We ran HSE06 on ScPdAgZn intermetallic (Imm2) and found that its cell volume per atom is 16.9 Å^3/atom.

We ran r²SCAN on La7Pd3 (P63mc) and found that its cell volume per atom is 30.8 Å^3/atom.

We ran HSE06 on CsLiZrF6 (P312) (+3% biaxial strain in the (0001) plane) and found that its cell volume per atom is 19.7 Å^3/atom.

We ran MS0 on ordered In0.8Al0.2P0.6As0.4 (Imm2) and found that its cell volume per atom is 25.7 Å^3/atom.

We ran HSE06 on Co2PdPt5 intermetallic (I4/mmm) (under uniaxial strain of +2.4% in the [001] direction) and found that its cell volume per atom is 14.7 Å^3/atom.

We ran HSE06 on C4H14I2CoN2O6 (P2_1/c) and found that its cell volume per atom is 13.5 Å^3/atom.

We ran rev-vdW-DF2 on B2OS2 (R-3m) and found that its cell volume per atom is 12.9 Å^3/atom.

We ran SCAN on W6SnPb intermetallic (Pm-3) ((1+1) SL) and found that its cell volume per atom is 16.5 Å^3/atom.

When V4InGaC2 (P-6m2) is calculated with MACE-MPA-0 (machine-learned potential), the cell volume per atom is 12.7 Å^3/atom.

We ran r2SCAN+U on BaV2F8 (barium vanadium fluoride) (C2/m) and found that its cell volume per atom is 13.5 Å^3/atom.

When Sc2BiSbO6 (R3) is calculated with SevenNet-0 (machine-learned potential), the cell volume per atom is 14.7 Å^3/atom.

We ran r²SCAN on SrCa2Pd7B2 (R-3m) and found that its cell volume per atom is 16.9 Å^3/atom.

We ran HSE06 on tetragonal Fe2B and found that its cell volume per atom is 9.5 Å^3/atom. In experiments on it, the volume is 9.24 Å³/atom (diffraction).

When CdRuGa intermetallic (Cmcm) is calculated with r²SCAN (remark: doubtful), the cell volume per atom is 17.3 Å^3/atom.

When Pd6GaSb2 (palladium gallium antimonide) (P-62m) is calculated with r²SCAN, the cell volume per atom is 16.5 Å^3/atom.

We ran rigid-ion Morse (force field) on Al2O3 (aluminum oxide) (P6_3/mmc) and found that its cell volume per atom is 8.8 Å^3/atom. Experiment gives Al2O3 (R-3c) a volume of 8.47 Å³/atom (diffraction).

We ran MACE-MPA-0 (machine-learned potential) on Y2Mo2O7 (Fd-3m) and found that its cell volume per atom is 12.8 Å^3/atom. Experiment gives it a volume of 12.17 Å³/atom (diffraction).

When LaCaSi4 (P6/mmm) is calculated with LDA, the cell volume per atom is 19.8 Å^3/atom.

When Fe4Li4GeAs3 (P4mm) is calculated with r²SCAN, the cell volume per atom is 15.4 Å^3/atom.

When MnNi2Ge3 (manganese nickel germanide) (Cmmm) is calculated with r²SCAN, the cell volume per atom is 14.6 Å^3/atom.

We ran HSE06 on Os2B3 (osmium boride) (P6_3/mmc) and found that its cell volume per atom is 9.4 Å^3/atom.

We ran r²SCAN on CuPdScO4 (copper palladium scandium oxide) (Imma) and found that its cell volume per atom is 11.5 Å^3/atom.

We ran mBEEF on La2ScSn2 (Immm) and found that its cell volume per atom is 30.2 Å^3/atom.

We ran rVV10 on Se5S3 (P1) (at 4 GPa) and found that its cell volume per atom is 23.8 Å^3/atom.